Crystal & Space group & Case & Method & Remark & Result & experiment \\
\hline
Bi1 Pd8 Sn2 & C2/m & -1.6% uniaxial strain along [100] & PET-OMAD-S (machine-learned potential) & - & volume 16.4 Å³/atom & - \\
HfNb3C4 & Pm-3m & - & PBEsol & - & volume 11.3 Å³/atom & - \\
mullite-type Bi₂Al₄O₉ & - & Oᵢ defect & r2SCAN with HSE06 band edges & further charges may be stable & emission width at 300 K (electron capture at charge -1) 0.71 eV & - \\
Ni5 Sc1 & Cmmm & - & MACE-MPA-0 (machine-learned potential) & - & volume 12.2 Å³/atom & Ni5 Sc1 (P6/mmm): volume = 12.34 Å³/atom (diffraction) \\
Co2 Ni9 Pd1 & P4/mmm & - & r²SCAN & - & field gradient Vzz (Co) 4.27 ×10²¹ V/m²; field gradient's asymmetry (Co) 0.00; quadrupole coupling size (Co) 43.4 MHz; highest NQR line (Co) 9.30 MHz & - \\
Br5 Li1 Np1 & C2/c & - & r2SCAN+U & - & energy of formation -1.61 eV/atom & - \\
CaCl2-type CaBr₂ & - & positive charge carriers (holes) & r2SCAN + spin-orbit coupling & - & Seebeck coefficient at 600 K (doping 1e+18 per cm³) 673 μV/K; Seebeck coefficient at 600 K (doping 1e+19 per cm³) 476 μV/K; Seebeck coefficient at 600 K (doping 1e+20 per cm³) 291 μV/K; Seebeck coefficient at 600 K (doping 1e+21 per cm³) 164 μV/K & - \\
Mn1 Na2 Te3 & C2/m & - & r2SCAN+rVV10 & - & nearest neighbours (Mn–Te) 2.74 Å; nearest neighbours (Na–Te) 3.01 Å & - \\
Ag7 Cu3 & Cm & - & r²SCAN & - & energy of formation 0.06 eV/atom & - \\
CaReO4Cl·2H2O & Cmcm & - & r²SCAN & - & elastic constant (C11) 63.7 GPa; elastic constant (C12) 21.7 GPa; elastic constant (C13) 32.6 GPa; elastic constant (C22) 52.2 GPa; elastic constant (C23) 29.5 GPa; elastic constant (C33) 69.1 GPa & - \\
SrMg2Al2N4 & Cm & at 600 K & r²SCAN & - & cubic forces at classical thermal displacements percent of harmonic 19; four phonon percent of heat carrying phonons scattering 10; tunnelling percent of conductivity 7 & - \\
Co3 Ga2 Mn1 V2 & Pn-3m & - & r²SCAN & - & field gradient's asymmetry (Co) 0.00; quadrupole coupling size (Co) 13.4 MHz; highest NQR line (Co) 2.88 MHz; field gradient Vzz (Ga) -1.91 ×10²¹ V/m²; field gradient's asymmetry (Ga) 0.00; quadrupole coupling size (Ga) 7.88 MHz & - \\
YbPdAl & Pnma & - & r²SCAN & - & plasma frequency 3.19 eV; rms Fermi velocity 2.93 ×10⁵ m/s; resistivity times mean free path 15.5 ×10⁻¹⁶ Ω m²; lowest plasma frequency 1.87 eV; highest plasma frequency 4.01 eV; resistivity times mean free path along best axis 9.44 ×10⁻¹⁶ Ω m² & - \\
Hg3 Sr1 & P6₃/mmc & Na_{Sr} defect, 1 in 6 & PET-MAD-S 1.6 (machine-learned potential) & - & substitution energy 1.08 eV & - \\
C2 Ce1 Pa1 & R-3m & - & HSE06 & the magnetic order is undecided & net moment 0.25 μB/atom & - \\
K6 O1 S6 Si2 & P2₁/c & - & r2SCAN+rVV10 & - & elastic constant (C44) 12.6 GPa; elastic constant (C55) 17.5 GPa; elastic constant (C66) 16.9 GPa; elastic constant (C15) 4.9 GPa; elastic constant (C25) 1.3 GPa; elastic constant (C35) 7.5 GPa & - \\